Computed values

At the HSE06 level, Ni2Te2BrCl (Pmm2) shows a theoretical band gap Eg of 0.00 eV.
At the r2SCAN with HSE06 band edges level, V_La in rubidium lanthanum tungstate (C2/m) (at the chemical potential limit most favorable to the defect) (remark: further charges may be stable) shows a formation energy at the VBM for charge state +3 of 2.56 eV, a formation energy at the VBM for charge state +2 of 3.42 eV, a formation energy at the VBM for charge state +1 of 3.91 eV, a formation energy at the VBM for charge state 0 of 6.12 eV, a formation energy at the VBM for charge state -1 of 7.59 eV and a formation energy at the VBM for charge state -2 of 8.97 eV.
According to derived from AMSET without the carriers' screening of phonons (r2SCAN's bands fitted to HSE06's, with spin-orbit coupling), and from the phonons' Boltzmann equation (r2SCAN), Cu2Ga2TeS3 (C2) has a maximum n-type thermoelectric figure of merit at 900 K (κL scaled from 300 K) of 0.276.
According to HSE06+BSE, SrAgRhH6 (F-43m) (keeping the CaAgRhH6 lattice) has a refractive index at 589 nm including excitonic effects of 2.476.
According to MACE-MPA-0 (machine-learned potential), YbH4P2 (I4_1/amd) has a lowest optical phonon frequency at Γ (imaginary shown as negative) of -360.0 cm-1.
At the r2SCAN+U level, Na2CaVO(PO4)2 (Pnma) shows an average on-site force constant of Na of 64 N/m, an average on-site force constant of Ca of 116 N/m, an average on-site force constant of V of 474 N/m, an average on-site force constant of P of 1011 N/m and an average on-site force constant of O of 331 N/m.
According to r2SCAN, Sr2ZnNpO6 (C2/m) has a hull distance of 26 meV atom⁻¹, a cohesive energy (E_coh) of 5.58 eV/atom, a density of 6.98 g cm⁻³ and an E_form (SOC) of -2.959 eV/atom.
At the HSE12s level, La6In2Al (P-62m) shows a theoretical band gap Eg of 0.00 eV.
According to HSE06, TiIrBi (F-43m) (on the lattice of TiCoBi) has a theoretical band gap Eg of 1.83 eV.
Experiment gives MnS2 (pyrite, Pa-3) an ordered moment of 5 μB (for Mn). According to rev-vdW-DF2, manganese disulphide (P6_3/mmc) has a density of states within about 0.4 eV of the Fermi energy of 0.531 states/eV per atom, a spin polarisation in the vicinity of the Fermi level of 69.45 % and a max. atomic spin moment ms of 1.171 μ_B.
According to r2SCAN, MoCr4Ir (F-43m) has a Mo 4d partial density of states at the Fermi level per eV per Mo atom of 1.19, a Cr 3d partial density of states at the Fermi level per eV per Cr atom of 0.87 and an Ir 5d partial density of states at the Fermi level per eV per Ir atom of 0.59.
According to r2SCAN+U, Zn4NiO5 (P1) (remark: the magnetic order is undecided) has a maximum atomic magnetic moment μ_max of 1.66 μ_B, a magnetisation μ0M of 0.20 T and an E(lowest non-FM order) − E(FM) of 0.0 meV per magnetic atom.
At the r2SCAN+U level, Ca2CrTaO6 (I4/m) shows a theoretical band gap Eg of 2.69 eV.
At the a hybrid's calculation of manganese's light (HSE06 ΔSCF on r2SCAN+U's structure, scaled to measurement) level, Na2CaGeO4 (Pmn2_1) shows an emission energy Eem of Mn²⁺ of 2.3 eV.
At the EAM (force field) level, Co3Pt2Cu7 (P2/m) shows a B0 of 160 GPa.
According to r2SCAN, Y3IrIn3Si2 (P-62m) (remark: metallic, and in good metals electrons carry most of the heat) has a Pugh ratio (K/G) of 1.49, a longitudinal sound velocity vL of 4.96 km s⁻¹, a sound velocity vT (shear mode) of 2.95 km s⁻¹, an average elastic wave velocity vm of 3.27 km s⁻¹, a ΘD of 350 K and a minimum lattice thermal conductivity of 0.78 W/m-K.
According to r2SCAN+rVV10 with HSE06 band edges, the TaIr3(110) [Pm-3m]/La2GeI2(0001) [R-3m] interface (remark: this method failed a lab check: a barrier's change between two metals on one substrate) has a Schottky barrier height for electrons of -0.03 eV and a Schottky barrier height for holes of 0.67 eV.
According to r2SCAN, Sr11Au4In9 (Cmmm) has a shortest In–In distance of 3.08 Å, a distance between the nearest strontium and gold atoms of 3.08 Å, a distance between the nearest gold and indium atoms of 3.14 Å and a distance between the nearest strontium and indium atoms of 3.47 Å.
According to r2SCAN, Nb3SiC(100) surface (Cmcm) (terminated by Nb3SiC over Nb3SiC) has a vacuum work function of 3.64 eV.
At the MACE-MPA-0 (machine-learned potential) level, CuInSiS4 (I-4) shows a lowest optical phonon frequency at Γ (imaginary shown as negative) of 80.37 cm-1.
At the r2SCAN level, La2OSe2 (Ibam) shows a Pugh ratio (K/G) of 2.55, a longitudinal sound velocity vL of 4.28 km s⁻¹, a sound velocity vT (shear mode) of 2.17 km s⁻¹, an average elastic wave velocity vm of 2.44 km s⁻¹, a ΘD of 250 K and a minimum lattice thermal conductivity of 0.57 W/m-K.
According to r2SCAN, a neutral Pt vacancy in Pt2Al3 (P-3m1) (Pt-rich) has a formation energy of the unrelaxed defect of 3.54 eV and a change in total magnetization of 0.0 μ_B.
At the r2SCAN level, Ac5C2Br9 (P-1) shows a formation enthalpy of -1.92 eV/atom.
According to r2SCAN, amorphous Cu61Si39 (remark: a learned potential made the glass) has a density of 6.292 g cm⁻³, a mean coordination number of 10.443, a mean bond length ⟨d⟩ of 2.522 Å and an energy of formation from the elements of 0.100 eV/atom.
At the r2SCAN level, YMgCuGa (F-43m) shows an absorption cross section per unit volume of a small sphere in water from 400 to 700 nm of 14 μm²/μm³ and an absorption cross section per unit volume of a small sphere in water from 700 to 1350 nm of 6.6 μm²/μm³.
According to HSE06, cobaltic fluoride (C2/c) has a theoretical smallest valence-to-conduction band separation at the same k-point of 4.13 eV.
According to r2SCAN+rVV10, KPaS2 (R-3m) has a mean Bader charge on potassium atoms of 0.79 e, a mean Bader charge on protactinium atoms of 1.96 e and a mean Bader charge on sulfur atoms of -1.37 e.
At the HSE06 level, a (100) film of Ti2Al3 (about 8 Å thick ({110} on the underlying cubic axes), with Mg for the outermost Al) shows a vacuum work function of 3.37 eV.
According to r2SCAN, ZrCoAl5 (P4/mmm) has a Zr 4d partial density of states at the Fermi level per eV per Zr atom of 0.57, a Co 3d partial density of states at the Fermi level per eV per Co atom of 0.46 and an Al 3p partial density of states at the Fermi level per eV per Al atom of 0.15.
At the r2SCAN+rVV10 with HSE06 band edges level, MoSe2(0001) [P6_3/mmc] covered by NbO2(100) [I4_1/a] shows a valence band offset ΔEv (positive if lower in MoSe2) of 0.105 eV and a conduction band offset ΔEc (positive if lower in MoSe2) of 0.221 eV.
Experiment gives CaAuSn (Pnma) a volume of 23.54 Å³/atom (diffraction). According to r2SCAN, CaAuSn (Imm2) has a volume of 24.0 Å^3/atom.
At the r2SCAN+rVV10 level, a TiSi2(111) [Fddd]/LaPb3(100) [Pm-3m] junction shows a work of separation of 1.71 J/m^2, a smallest cross-interface atomic separation of 2.67 Å and a ΔΦ (TiSi2 relative to LaPb3) of 1.20 eV.